| Formula | Space group | System | Method | Remark | Result | measured |
|---|---|---|---|---|---|---|
| TiTa(PO4)3 | R3c | - | DFT-r2SCAN | - | optical dielectric constant 3.33; ionic part of the relative permittivity 8.20; refractive index n 1.83; birefringence 0.041; optical reflectivity at photon energies below E_g 0.085; electronic polarizability α_e 24.7 Å³ per formula unit | - |
| Hg2GeSiP4 | I-4 | - | DFT-HSE06 | - | theoretical bandgap energy 1.42 eV | - |
| Fe2O3 | P63/mmc | - | r²SCAN+U | - | cell volume per atom 10.7 A^3/atom | Fe2O3 (R-3c): volume 10.06 Å³/atom (diffraction) |
| orthorhombic Ag2ZnIn | Cmmm | - | DFT-HSE06 | - | cell volume per atom 18.4 A^3/atom | - |
| trigonal AgPa3N4S2 | P-3m1 | - | DFT-HSE06 | without LO-TO splitting | highest optical phonon frequency at Γ 721 cm-1 | - |
| monoclinic TiVO4 | C2/m | - | r²SCAN+U | - | isochoric specific heat capacity (298 K) 0.668 J/(g K) | - |
| tetragonal Al3B2As5 | I-4m2 | - | DFT-PBEsol | - | cell volume per atom 18.8 A^3/atom | - |
| tetragonal Ca3Cu2O4Br2 | I4/mmm | at T = 300 K | r²SCAN+rVV10 | - | median group velocity v_g of the heat carriers in the most thermally resistive direction 1.8 km s⁻¹; median lifetime of heat-carrying phonons along the direction of lowest thermal conductivity 23 ps | - |